{"formula": "PuHgRbS₃", "sg": "No. 63", "xc": "r2SCAN+rVV10", "volume [Å³ per atom]": 27.4}
{"formula": "TaCu₂O₄", "sg": "No. 9", "xc": "r2SCAN", "volume [Å³ per atom]": 12.0}
{"formula": "Al₃RuNi", "sg": "No. 67", "case": "m/n superlattice, m = 2, n = 2", "xc": "PBEsol", "volume [Å³ per atom]": 13.1}
{"formula": "Sn₀.₉₂₉S₀.₀₇₁O₂", "sg": "No. 136", "case": "random-alloy phase", "xc": "r2SCAN", "volume [Å³ per atom]": 12.2}
{"formula": "Nb₄N₅", "sg": "No. 87", "xc": "PBEsol", "volume [Å³ per atom]": 11.0, "measured": "volume 11.28 Å³/atom (diffraction)"}
{"formula": "Ni₂VB₄", "sg": "No. 71", "xc": "r2SCAN", "volume [Å³ per atom]": 7.9}
{"formula": "ZnNaCs₂F₆", "sg": "No. 225", "xc": "PBEsol", "volume [Å³ per atom]": 16.4}
{"formula": "Al₂Nb₃C", "sg": "No. 213", "xc": "r2SCAN+rVV10", "volume [Å³ per atom]": 14.8}
{"formula": "CoPS", "sg": "No. 31", "xc": "r2SCAN", "volume [Å³ per atom]": 13.4}
{"formula": "Mn2I3Cl", "sg": "C2/m", "xc": "r2SCAN+U+rVV10", "volume [Å³ per atom]": 32.4}
{"formula": "Zr2Ni4ZnAl", "sg": "P-3m1", "xc": "AM05", "volume [Å³ per atom]": 14.1}
{"formula": "GaZnSr", "sg": "No. 44", "xc": "r2SCAN", "volume [Å³ per atom]": 23.5}